DFT results

Crystal	Symmetry	Case	experiment	Method	Remark	Result
LiSr2CuH6 (lithium strontium copper hydride)	P4/mmm	-	-	r2SCAN	-	D_calc 3.89 g/cm3; energy above the convex hull of competing phases 23 meV per atom; cohesive energy 2.80 eV atom⁻¹
CaZnSbH	P4/nmm	-	-	r2SCAN	-	ΔHf -0.60 eV atom⁻¹
WTaSi (tungsten tantalum silicide)	Ima2	keeping the HfTaSi lattice	-	PBEsol	-	electron-phonon coupling constant λ 0.966; electron mean free path at room temperature 1.847 nm
PbHgO2 (lead mercury oxide)	R-3m	keeping the BaHgO2 lattice	-	SevenNet-l3i5 (machine-learned potential)	-	lowest optical phonon frequency at Γ (imaginary shown as negative) -57.99 cm⁻¹
BaSnH (barium tin hydride)	P2_1/m	-	-	r2SCAN	-	volume per atom 27.3 Å^3/atom
Ba2Au15As2 (barium gold arsenide)	R-3m	-	-	r2SCAN	-	D_calc 14.19 g/cm3; energy above the convex hull of competing phases 89 meV per atom; cohesive energy 3.47 eV atom⁻¹; DOS at EF 0.32 per eV per atom
Y2Mn2O5	C2/m	-	-	r2SCAN+U	-	stabilisation energy of spiral magnetic order with respect to the lowest-energy collinear order 0.0 meV per magnetic atom; spin-spiral rotation angle per unit length 0 ° per nm; spin-spiral turn angle between the closest neighbors that turn, measured from collinear alignment 0.00 degrees; share of the cost of twisting the spins removed by exchange frustration 10 %
ordered Hf0.5Zr0.25Ti0.25O2	P2	uniaxial strain ∥ [001]: +1.6%, transverse dimensions constant	-	HSE06	-	calculated smallest direct gap 4.502 eV
Hf2NCl2	R-3m	-	-	rev-vdW-DF2	-	calculated band gap Eg 0.00 eV
AlSiCN	P3m1	-	-	r2SCAN	-	volume per atom 10.4 Å^3/atom
SrCaMnN3 (strontium calcium manganese nitride)	Cc	-	-	r2SCAN	-	spin polarisation of the current along its most favourable direction 0.0 %; largest altermagnetic band splitting 0.00 eV; average AM spin splitting 0.000 eV; altermagnetic (AM) stabilisation energy ΔE = min(E_non-AM) − min(EAM) -0.4 meV per magnetic atom
SrPbZrRuO6	Pmmm	keeping the BaSrZrRuO6 lattice	-	r2SCAN	doubtful	magnetization M 0.20 μ_B/atom
CaMg2Sb2	P-3m1	-0.5% biaxial strain in the (0001) plane	unstrained CaMg2Sb2 (P-3m1): thermal conductivity = 4.55 W/(m K) (polycrystal, 295 K, laser flash)	PBEsol	-	lowest optical phonon frequency at Γ (imaginary shown as negative) 78.05 cm⁻¹; Tr(κL)/3 at room temperature 5.192 W/(m K); κph(300 K) perpendicular to the c axis 5.152 W/(m K); c-axis lattice thermal conductivity at room temperature 5.273 W/(m K); lattice thermal conductivity (κxx + κyy + κzz)/3 at room temperature with one isotope per element 5.250 W/(m K)
Co6H (cobalt hydride)	C2/m	double counting: fixed, kelvin: 600	-	PBEsol+DMFT at 600 K with a fixed double counting	-	share of the density of states projected onto magnetic ions at the poorer gap edge in dynamical mean-field theory (0 if there is no gap or a wide band sets it) 0.0 %
LiTi2S4 (lithium titanium sulfide)	C2/m	-	-	PBEsol with the coupling to phonons	-	electronic specific heat coefficient γ 8.96 mJ/(mol K²)
LuCu2Ge2 (lutetium copper germanide)	I4/mmm	-	-	PBEsol	-	electrical resistivity due to phonon scattering at room temperature along the least resistive direction 12.12 μΩ cm; ρ_max/ρ_min over crystal directions 1.33; resistivity of a square wire of width 8 nm at room temperature 35.8 μΩ cm
half-Heusler HfNiSn	F-43m	at 4 GPa	HfNiSn (F-43m) at ambient pressure: volume = 18.77 Å³/atom (diffraction)	PBEsol	-	volume per atom 17.8 Å^3/atom
ScCo2Si2 (scandium cobalt silicide)	I4/mmm	-	-	PET-OMAD-S (machine-learned potential)	-	volume per atom 13.2 Å^3/atom
MgZnO2	R-3m	-	-	rigid-ion Morse (force field)	-	volume per atom 9.3 Å^3/atom
K3PrS3	R3c	-	-	HSE06	4f levels left out	calculated band gap Eg 3.12 eV
ordered LaIn0.25Al0.75	Amm2	-	-	r2SCAN	-	ΔHf -0.49 eV atom⁻¹
PdBi	Cmcm	-	PdBi (P63/mmc): volume = 22.04 Å³/atom (diffraction)	r2SCAN	-	volume per atom 21.5 Å^3/atom
NaTaOCl4	C2	-	-	r2SCAN, of the electrons alone, at long wavelengths	-	optical anisotropy Δn 0.133; optical index n 1.890
BaPt(SeO3)2	C2/m	-	-	r2SCAN	-	volume per atom 17.2 Å^3/atom